At the r²SCAN+rVV10 level, C21H16NOP [P-1] shows a convex hull distance ΔE_hull of 197 meV/atom, an atomization energy per atom of 5.30 eV/atom and a theoretical density of 1.36 g cm⁻³. At the rVV10 level, AsSBr [P21/m] shows a mean atomic volume of 25.9 Å³ per atom. According to r²SCAN with HSE06 band edges, 3C-SiC (100) covered by Ir2P (remark: this method failed its lab check) has a φ_Bn of 0.90 eV and a φ_Bp of 1.32 eV. According to MACE-MPA-0 (machine-learned potential), Cu12Zn3Sn [P4/mmm] (at 16 GPa) has a mean atomic volume of 11.7 Å³ per atom. At the B3LYP level, InAl3BP5 [R3m] shows an E_onset (α = 10 μm⁻¹) of 3.785 eV, a reflectance R at λ = 589 nm of 23.84 %, a 589 nm refractive index of 2.908, an optical constant k at λ = 589 nm of 0.015, a 193 nm refractive index of 2.819 and an optical constant k at λ = 193 nm of 3.244. At the r2SCAN level, Sc3S4 (scandium sulfide) [I4/mmm] shows an incompressibility of 89 GPa. At the HSE06 level, Zn2Zr3O8 (zinc zirconium oxide) [P4332] shows a mean atomic volume of 12.8 Å³ per atom. According to r²SCAN+SOC, Cd3BeTe4 (cadmium beryllium telluride) [I-42m] has an undoped a-axis Seebeck coefficient at 900 K of -521 uV/K and an undoped c-axis Seebeck coefficient at 900 K of -451 uV/K. According to r²SCAN+rVV10, YB (yttrium boride) [R-3m] has a V_zz(Y) of -4.78 ×10²¹ V/m², a (V_xx − V_yy)/V_zz at the Y site of 0.00 and a V_zz(B) of 0.03 ×10²¹ V/m². At the r2SCAN level, YbPuGe2O7 [C2] shows a magnetization M of 0.00 μ_B/atom. At the r2SCAN level, LaMg2Zn3 [P6/mmm] shows a magnitude of the Mg quadrupole coupling constant of 3.91 MHz, a highest pure quadrupole resonance frequency of magnesium of 1.17 MHz, a V_zz(Zn) of 1.31 ×10²¹ V/m², a (V_xx − V_yy)/V_zz at the Zn site of 0.82, a magnitude of the Zn quadrupole coupling constant of 3.85 MHz and a highest pure quadrupole resonance frequency of zinc of 1.05 MHz. At the BEEF-vdW level, Pt2Sn3 intermetallic [P21/m] (ε_biax = +3% in the (010) plane) shows a mean atomic volume of 24.5 Å³ per atom. Experimentally, unstrained Pt2Sn3 (P63/mmc) has a volume of 21.08 Å³/atom (diffraction). At the MVS level, SrCaB4C4 [P4/nbm] shows a theoretical bandgap energy of 0.92 eV. According to r2SCAN, LiCd2AlTe4 (lithium cadmium aluminum telluride) [I-42m] has a Hill shear modulus of 14.49 GPa, an isotropic Young's modulus in the Voigt–Reuss–Hill (VRH) scheme of 38.20 GPa, an elastic tensor component C11 of 47.74 GPa, an elastic tensor component C12 of 26.72 GPa and an elastic tensor component C13 of 29.87 GPa. According to r²SCAN+rVV10, Ag5CuCl8 (silver copper chloride) [I-4] has a mean atomic volume of 22.1 Å³ per atom. At the r2SCAN level, Sr2IrH5 (strontium iridium hydride) [I4mm] (under uniaxial strain of +3.6% in the [001] direction) (remark: without LO-TO splitting) shows a highest optical phonon frequency at Γ of 1992 1/cm. At the DD-RSH-CAM level, a missing oxygen atom (v_O) in In(SeO3)(OH) [P-1] (site multiplicity 2, Wyckoff letter i, coordinates 0.14, 0.16, 0.71) shows an E(2+/+) - E_VBM of 2.32 eV, an E_CBM - E(2+/+) of 4.56 eV, an E(+/0) - E_VBM of 3.62 eV and an E_CBM - E(+/0) of 3.27 eV. According to r2SCAN, MoNi2B4 (molybdenum nickel boride) [Immm] has a real part of the dielectric constant at a wavelength of 633 nm of 4.1 and an imaginary part of the dielectric constant at a wavelength of 633 nm of 17. According to PET-OMat-S (machine-learned potential), NaCa3Ta4N8 (sodium calcium tantalum nitride) [R-3m] (under uniaxial strain of +1.5% in the [11-20] direction) has a mean atomic volume of 12.2 Å³ per atom. According to HSE06, substitutional fluorine on the selenium site (F_Se) in HgCd2SeS2 [Cmc21] has an E(+/0) - E_VBM of 1.38 eV and an E_CBM - E(+/0) of 0.01 eV. According to r2SCAN, Co6IrPt intermetallic [P-6m2] has an imaginary part of the interband dielectric function at 3 eV of 16 and an imaginary part of the interband dielectric function at 5 eV of 6.5. At the r²SCAN+rVV10 level, YScSe3 (yttrium scandium selenide) [C2/m] shows a theoretical bandgap energy of 0.98 eV. At the PBEsol level, a neutral missing germanium atom (Va_Ge) (next to 4 Ta, 4 V and 1 Zr) in ZrTaV2Ge2 (zirconium tantalum vanadium germanide) [P4mm] (supercell size: 24 atoms, reference: pure elements) shows a formation energy E_f of 4.03 eV. According to MACE-MPA-0 (a learned potential that was trained on PBE), at its own relaxed structure and not DFT's, dithorium trisulfide [Pnma] has a formation energy of -1.95 eV/atom. Experiment gives it a formation enthalpy of -258.6 kcal/mol (298 K, solution calorimetry).